Calculated properties

We ran PBE+D3 on NaCl-type BaS and found that its second-order elastic constant C33 is 102 GPa, its second-order elastic constant C44 is 17.7 GPa and its second-order elastic constant C66 is 17.7 GPa.
When ScZrNi4Al2 (space group P-6m2, #187) is calculated with r²SCAN, the second-order elastic constant C33 is 199.4 GPa, the second-order elastic constant C44 is 51.93 GPa, the isotropic Poisson ratio (VRH) is 0.331, the polycrystalline P-wave velocity is 5.929 km s⁻¹, the transverse acoustic velocity vT in polycrystalline form is 2.981 km s⁻¹ and the Debye temperature from elastic wave velocities is 408.9 K.
When bertrandite (Be4Si2O7(OH)2) is calculated with AM05, the second-order elastic constant C33 is 215 GPa, the second-order elastic constant C44 is 85.7 GPa and the second-order elastic constant C66 is 60.4 GPa.
We ran rev-vdW-DF2 on CeAl2 (space group Fd-3m, #227) and found that its second-order elastic constant C33 is 158 GPa, its second-order elastic constant C44 is 40.6 GPa and its second-order elastic constant C66 is 40.6 GPa.
We ran LAK on Rh (space group Fm-3m) and found that its second-order elastic constant C33 is 355 GPa, its second-order elastic constant C44 is 158 GPa and its second-order elastic constant C66 is 158 GPa. When it is measured, the C44 is 184 GPa (fcc, 300 K).
When ZrPtIn5 (space group P4/mmm, #123) is calculated with GGA-PBEsol, the second-order elastic constant C33 is 124.9 GPa, the second-order elastic constant C44 is 23.78 GPa, the isotropic Poisson ratio (VRH) is 0.373, the polycrystalline P-wave velocity is 3.667 km s⁻¹, the transverse acoustic velocity vT in polycrystalline form is 1.653 km s⁻¹ and the Debye temperature from elastic wave velocities is 198.8 K.
We ran GGA-PBEsol on LuAuO2 (space group R-3m, #166) and found that its second-order elastic constant C33 is 324.1 GPa, its second-order elastic constant C44 is 10.34 GPa and its isotropic Poisson ratio (VRH) is 0.390.
We ran GGA-PBEsol on MgZr2Ti (space group P4/mmm, #123) and found that its second-order elastic constant C33 is 95.23 GPa, its second-order elastic constant C44 is 53.09 GPa, its polarization-averaged intraband plasma energy is 3.736 eV, its ħω_p,ab is 3.828 eV, its intraband plasma energy for polarisation parallel to the c axis is 3.545 eV and its direction-averaged ρλ is 13.43 10⁻¹⁶ Ω m².
When Pb (space group Fm-3m) is calculated with OFR2, the second-order elastic constant C33 is 57.5 GPa, the second-order elastic constant C44 is 18.9 GPa and the second-order elastic constant C66 is 18.9 GPa. Measurements on it find a C44 of 14.9 GPa (single crystal, 300 K).
When antifluorite Mg2Sn (space group Fm-3m, #225) is calculated with HSE, the second-order elastic constant C33 is 86.5 GPa, the second-order elastic constant C44 is 37.7 GPa and the second-order elastic constant C66 is 37.7 GPa. Measurements on it find a C44 of 36.6 GPa.